Task: estimate the DFT-HSE06 result for BaPdP2 (space group Amm2).
Answer: theoretical E_g 0.00 eV

Task: estimate the TASK result for NaAlPb2O6 (space group R3, rhombohedral).
Answer: theoretical E_g 1.41 eV

Q: What does DFT-HSE06 give for Cu4Fe2O5 (space group C2, monoclinic)?
A: The theoretical E_g is 2.29 eV.

Task: estimate the DFT-HSE06 result for HfIr3 (space group Pm-3m, cubic).
Answer: theoretical E_g 0.00 eV

Task: estimate the DD-r2SCANH result for Na4AuI2Cl (space group P2/m, monoclinic).
Answer: theoretical E_g 3.92 eV

Q: What does DD-r2SCANH with spin-orbit coupling give for CsGaS3 (space group P21/c)?
A: The theoretical E_g is 4.73 eV.
As measured, CsGaS3 (P21/c) has a band gap of 2.78 eV (powder, optical absorption edge).

Task: estimate the DD-r2SCANH result for Be2TiO4 (space group R-3, rhombohedral).
Answer: theoretical E_g 6.98 eV

Task: estimate the DFT-HSE06 result for KTlH2Cl4 (space group I422, tetragonal).
Answer: theoretical E_g 5.04 eV